DFT results

Experimentally, RhTeCl (C2/m) has a band gap of 0.7 eV (295 K, transmission EELS excitation onset). With hybrid DFT (HSE06), we obtain for monoclinic RhTeCl (space group No. 12) a calculated least direct gap of 1.73 eV, a calculated band gap with spin-orbit coupling of 1.63 eV and a calculated least direct gap with spin-orbit coupling of 1.69 eV. With hybrid DFT (HSE06), we obtain for trigonal Sc₄V₂O₉ (space group No. 165) a calculated least direct gap of 2.98 eV. With hybrid DFT (HSE06), we obtain for orthorhombic K₂FeSe₂ (space group No. 72) a calculated least direct gap of 1.87 eV. With r²SCAN+rVV10, we obtain for orthorhombic KGd₂AgSe₄ (space group No. 63) a calculated least direct gap of 1.59 eV. With CAM-B3LYP, we obtain for PtSe2 (space group P-3m1) (on the r2SCAN structure) a calculated least direct gap of 3.65 eV. Calculations on hexagonal Ca₃MnN₃ (space group No. 176) with hybrid DFT (HSE06) yield a calculated least direct gap of 1.43 eV. Calculations on monoclinic NaTlPb₂Cl₈ (space group No. 10) with hybrid DFT (HSE06) yield a calculated least direct gap of 2.41 eV, a calculated band gap with spin-orbit coupling of 2.27 eV and a calculated least direct gap with spin-orbit coupling of 2.36 eV. Calculations on AuGaO2 (space group R-3m) with hybrid DFT (HSE06) yield a calculated least direct gap of 2.98 eV.